Band gap: theory against experiment

trirutile MgSb2O6
- calculated, an optimally tuned hybrid with spin-orbit coupling: 4.11 eV
- calculated, revPBE+D3(BJ): 1.17 eV
- calculated, DFT (r2SCAN): 2.11 eV
- calculated, DFT-PBEsol: 1.27 eV
- calculated, TASK: 2.97 eV
- calculated, hybrid DFT (HSE06): 3.20 eV
- calculated, DFT-PBE: 1.06 eV
- calculated, DFT (LDA): 1.35 eV
- measured: 4.05 eV (optical gap, the middle of three measurements from 3.86 to 4.3 eV, at an unstated temperature)
- measured: 4.3 eV (optical gap, powder, optical)

Ta2Co (I4/mcm)
- calculated, DFT-PBEsol: 0.00 eV
- calculated, MS-PBEl: 0.00 eV
- calculated, hybrid DFT (HSE06): 0.00 eV
- calculated, HSEsol: 0.00 eV
- calculated, SOGGA11: 0.00 eV
- calculated, DFT (LDA): 0.00 eV
- calculated, DFT-PBE: 0.00 eV
- calculated, BLYP: 0.00 eV
- measured: 0 eV (C16, a metal, no gap)

V2O5 (Pmmn)
- calculated, DFT (r2SCAN): 1.65 eV
- calculated, DFT (LDA): 1.30 eV
- calculated, hybrid DFT (HSE06): 3.73 eV
- calculated, GW (G0W0@r2SCAN): 3.95 eV
- calculated, DFT-PBE: 2.06 eV
- calculated, PBE0: 4.49 eV
- measured: 2.1 eV

UB2 (P6/mmm)
- calculated, DFT (r2SCAN): 0.00 eV
- calculated, DFT-PBE: 0.00 eV
- calculated, HISS: 0.00 eV
- calculated, PBEsol+SOC: 0.00 eV
- calculated, DFT-PBEsol: 0.00 eV
- calculated, OFR2: 0.00 eV
- calculated, r2SCAN+D4+SOC: 0.00 eV
- calculated, hybrid DFT (HSE06): 0.00 eV
- measured: 0 eV (a metal, no gap)

Fe2As (P4/nmm)
- calculated, r2SCAN+SOC: 0.00 eV
- calculated, r2SCAN+rVV10: 0.00 eV
- calculated, revPBE: 0.00 eV
- calculated, DFT (LDA): 0.00 eV
- calculated, hybrid DFT (HSE06): 0.00 eV
- calculated, DFT (r2SCAN): 0.00 eV
- calculated, WC: 0.00 eV
- calculated, DFT-PBEsol: 0.00 eV
- measured: 0 eV (metallic, no gap)

SrNiSn3 (I4mm)
- calculated, DFT (r2SCAN): 0.00 eV
- calculated, DFT (LDA): 0.00 eV
- calculated, HSEsol: 0.00 eV
- calculated, DFT-PBEsol: 0.00 eV
- calculated, optB88-vdW: 0.00 eV
- calculated, DFT-PBE: 0.00 eV
- calculated, PBEsol+SOC: 0.00 eV
- calculated, hybrid DFT (HSE06): 0.00 eV
- measured: 0 eV (a metal, no gap)

h-YbMnO3
- calculated, r2SCAN+U: 0.78 eV
- calculated, hybrid DFT (HSE06): 2.61 eV
- measured: 1.35 eV (optical gap, powder, absorption edge)

SrHgSnS4 (Ama2)
- calculated, hybrid DFT (HSE06): 2.70 eV
- calculated, r2SCAN+rVV10: 2.11 eV
- measured: 2.72 eV (powder)

Ag5Pb2O6 (P-31m)
- calculated, revPBE: 0.00 eV
- calculated, WC: 0.00 eV
- calculated, DFT (r2SCAN): 0.00 eV
- calculated, TPSS: 0.00 eV
- calculated, DFT-PBE: 0.00 eV
- calculated, DFT-PBEsol: 0.00 eV
- calculated, DFT (LDA): 0.00 eV
- calculated, vdW-DF-C09: 0.00 eV
- measured: 0 eV (a metal, no gap)

LaHfO2N (Pnma)
- calculated, DD-r2SCANH with spin-orbit coupling: 3.48 eV
- calculated, DFT (r2SCAN): 2.33 eV
- measured: 3.35 eV

LaMgNi4 (F-43m)
- calculated, DFT (r2SCAN): 0.00 eV
- calculated, BEEF-vdW: 0.00 eV
- calculated, vdW-DF2: 0.00 eV
- calculated, DFT (LDA): 0.00 eV
- calculated, DFT-PBEsol: 0.00 eV
- calculated, DFT-PBE: 0.00 eV
- calculated, hybrid DFT (HSE06): 0.00 eV
- calculated, PBEsol+DMFT: 0.00 eV
- measured: 0 eV (a metal, no gap)

W3P (I-4)
- calculated, DFT (r2SCAN): 0.00 eV
- measured: 0 eV (a metal, no gap)

NiPSe3 (C2/m)
- calculated, hybrid DFT (HSE06): 2.42 eV
- calculated, r2SCAN+rVV10: 1.22 eV
- calculated, DFT-PBE: 0.31 eV
- measured: 1.2 eV (optical gap)

NiBi3 (Pnma)
- calculated, HISS: 0.00 eV
- calculated, hybrid DFT (HSE06): 0.00 eV
- calculated, DFT (LDA): 0.00 eV
- calculated, DFT (r2SCAN): 0.00 eV
- calculated, r2SCAN+rVV10: 0.00 eV
- calculated, DFT-PBEsol: 0.00 eV
- calculated, revTPSS: 0.00 eV
- measured: 0 eV (orthorhombic, a metal, no gap)

MnP-type NiSi (Pnma)
- calculated, DFT (LDA): 0.00 eV
- calculated, PBEsol+SOC: 0.00 eV
- calculated, DFT (r2SCAN): 0.00 eV
- calculated, HSE12: 0.00 eV
- calculated, DFT-PBEsol: 0.00 eV
- calculated, DFT-PBE: 0.00 eV
- calculated, RPBE: 0.00 eV
- calculated, hybrid DFT (HSE06): 0.00 eV
- measured: 0 eV (a metal, no gap)

NaTaO3 (Pnma)
- calculated, DFT-PBEsol: 2.14 eV
- calculated, GLLB-SC: 4.65 eV
- calculated, hybrid DFT (HSE06): 3.83 eV
- calculated, HSE06@PBE: 4.09 eV
- calculated, DFT (r2SCAN): 2.71 eV
- measured: 4.0 eV (orthorhombic perovskite)
- measured: 4.1 eV (orthorhombic, direct)
- measured: 3.96 eV (perovskite)
- measured: 3.91 eV